First-principles data

Within r²SCAN, Y2CuB4O10 (space group P21/c, no. 14) is found to have a mean phonon frequency (Y) of 196 cm-1, a mean phonon frequency (Cu) of 216 cm-1, a mean phonon frequency (B) of 817 cm-1 and a mean phonon frequency (O) of 549 cm-1. KTlRuCl6 (space group C2, no. 5) was studied in r2SCAN+rVV10, where its electrons per atom (filled shells, K 3p) equals 6.0, its band centre from the valence band top (filled shells, K 3p) equals -12.74 eV, its electrons per atom (filled shells, Tl 6s) equals 1.9, its band centre from the valence band top (filled shells, Tl 6s) equals -3.78 eV, its electrons per atom (filled shells, Tl 6p) equals 0.8 and its electrons per atom (filled shells, Ru 4d) equals 6.3. Within HSE06, the (001) face of CrP4 (chromium tetraphosphide) (space group C2/c, no. 15) (2 P termination above Cr, from the bulk band edges) is found to have a surface ionization energy of 5.28 eV. Within r²SCAN, BaBiO2Cl (space group Cmcm, no. 63) is found to have an elastic constant (C44) of 19.3 GPa, an elastic constant (C55) of 17.0 GPa and an elastic constant (C66) of 12.6 GPa. TaMnIrPt (space group Pmmm, no. 47) was studied in r²SCAN, where its absorption of a small sphere in water (400 to 700 nm) equals 7.8 μm²/μm³ and its absorption of a small sphere in water (700 to 1350 nm) equals 4.3 μm²/μm³. Experimentally, SrRuO3 (Pnma) has a shear modulus of 60.1 GPa (sound velocities). SrRuO3 (space group Pnma) was studied in r²SCAN, where its shear modulus equals 77 GPa. Measurements on Tl2CdSnSe4 (I-42m) find a band gap of 1.39 eV (optical). Tl2CdSnSe4 (space group I-42m, no. 121) (at the r2SCAN+rVV10 geometry) was studied in CAM-B3LYP, where its calculated band gap equals 3.49 eV. Within r²SCAN, La8Ga2Ti2O19 (space group Pm, no. 6) is found to have an energy above hull of 52 meV/atom, a cohesive energy of 6.65 eV/atom and a density of 5.54 g/cm³. LiRhIn2 (space group Fm-3m, no. 225) was studied in r²SCAN, where its absorption of a small sphere in water (400 to 700 nm) equals 21 μm²/μm³ and its absorption of a small sphere in water (700 to 1350 nm) equals 8.3 μm²/μm³. the Pm-3m MgPd(110)/F-43m ZnSe(110) interface was studied in r2SCAN+rVV10, where its shortest distance across equals 2.46 Å and its interface dipole equals -0.32 eV. P-3m1 TiS2(0001) on P-6m2 InSe(0001) was studied in r2SCAN+rVV10, where its work of separation equals 0.243 J/m², its shortest distance across equals 3.45 Å and its interface dipole equals 0.432 eV. Within r2SCAN+rVV10 with HSE06 band edges, a selenium-on-cadmium antisite in Cd4BeSe5 (space group I-4, no. 82) (remark: further charges may be stable) is found to have a zero phonon line (electron capture at charge +1) of 1.51 eV, a relaxation energy (electron capture at charge +1) of 0.53 eV, a mean phonon energy (electron capture at charge +1) of 22 meV, a lower bound on the Huang Rhys factor (electron capture at charge +1) of 24.2, a classical barrier to nonradiative capture (electron capture at charge +1) of 0.44 eV and an emission peak if radiative (electron capture at charge +1) of 0.97 eV. SrAl2Te4 (space group P4/nbm, no. 125) was studied in r2SCAN+rVV10, where its energy above hull equals 0.0 meV/atom, its cohesive energy equals 3.78 eV/atom, its density equals 4.69 g/cm³ and its formation energy with spin-orbit coupling equals -0.990 eV/atom. Cs2AgAlAs2 (space group Ibam) was studied in r2SCAN+rVV10, where its electron effective mass equals 0.37 electron masses. Within r2SCAN+rVV10, Ag2BiInS4 (space group Pmn21) (at 300 K) is found to have a lattice thermal conductivity of 0.49 W/(m K), an isotopically pure lattice thermal conductivity of 0.49 W/(m K), a lattice thermal conductivity in 100 nm grains of 0.44 W/(m K), a lattice thermal diffusivity of 0.31 mm²/s, an isochoric heat capacity of 1.56 MJ/(m³ K) and a heat capacity weighted anharmonic linewidth percent of frequency of 6.7. Within EV93, ZrTa3O6 (space group R-3, no. 148) is found to have a hole mass (harmonic mean over directions) of 2.747 m_e. Within r2SCAN+SOC, RaPt2S4 (space group P21/m, no. 11) is found to have a valence spin splitting of 0.00 meV, a valence spin splitting coefficient α of 0.00 eV Å, a conduction spin splitting of 0.00 meV and a conduction spin splitting coefficient α of 0.00 eV Å. Li2PbVCl6 (space group R3, no. 146) was studied in r2SCAN+U, where its electron effective mass equals 2.10 electron masses. Within r²SCAN, Sc2RhIr (space group P4/mmm, no. 123) is found to have a colour CIELAB (L*) of 76, a colour CIELAB (a*) of 5, a colour CIELAB (b*) of 24 and a colour CIELAB (C*) of 24. Within r²SCAN, a random alloy of In6W0.75Te0.25O12 (space group R-3) is found to have a mixing energy of -0.1 meV/atom, an interaction parameter of -0.009 eV per shared site, a density of 7.46 g/cm³ and a volume above Vegard's law of 0.0 %. Within r2SCAN+rVV10 shifted to the HSE06 gap, C14H13CoNO7 (space group P-1, no. 2) is found to have a refractive index at long wavelengths of 1.74, an electronic permittivity of 3.03, a refractive index at 589 nm of 1.78, a birefringence at long wavelengths of 0.196, a birefringence at 589 nm of 0.215 and a Abbe number of 27. B5PAsSb3 (space group R3m, no. 160) (+0.75% (10-10) biaxial strain) was studied in r²SCAN (remark: without LO-TO splitting), where its highest zone-center phonon equals 738 cm⁻¹. Cs3NaU3S8 (space group R-3m, no. 166) was studied in r2SCAN+rVV10, where its site moments (U) equals 1.92 μB. the Fm-3m Pd(111)/P3121 Se(10-10) interface was studied in r2SCAN+rVV10, where its shortest distance across equals 2.33 Å and its interface dipole equals 0.45 eV.